First-principles data

[LDA] cubic indium [#229]: density of states within about 0.2 eV of the Fermi level = 0.455 states/eV per atom, mean Fermi velocity = 15.23 10⁵ m/s
[PBE] AlB2-type magnesium diboride [#191], -1% [11-20] uniaxial strain: density of states within about 0.2 eV of the Fermi level = 0.232 states/eV per atom, mean Fermi velocity = 8.432 10⁵ m/s, Drude plasma energy (mean over directions) = 7.051 eV, resistivity times mean free path, ρλ (mean over directions) = 9.041 10⁻¹⁶ Ω m², energy relative to the unstrained cell = 1.221 meV/atom, uniaxial stress, positive in tension = -4.135 GPa [lab value: MgB2 (P6/mmm): plasma energy = 6.3 eV (roughly, along c, from the spectral weight below 1.7 eV, at room temperature, by ellipsometry and reflectivity, on a single crystal)]
[PBEsol] Lu [P63/mmc], +3% biaxial strain in the (0001) plane, other dimensions held: density of states within about 0.2 eV of the Fermi level = 1.665 states/eV per atom, mean Fermi velocity = 3.062 10⁵ m/s, Drude plasma energy (mean over directions) = 4.209 eV, Drude plasma energy (in the basal plane) = 3.586 eV, Drude plasma energy (along c) = 5.236 eV, resistivity times mean free path, ρλ (mean over directions) = 9.894 10⁻¹⁶ Ω m²
[PBEsol] Hf2Si [I4/mcm]: density of states within about 0.2 eV of the Fermi level = 0.411 states/eV per atom, Drude plasma energy (mean over directions) = 3.622 eV, Drude plasma energy (in the basal plane) = 2.856 eV, Drude plasma energy (along c) = 4.801 eV, resistivity times mean free path, ρλ (mean over directions) = 18.54 10⁻¹⁶ Ω m², resistivity times mean free path, ρλ (in the basal plane) = 27.63 10⁻¹⁶ Ω m²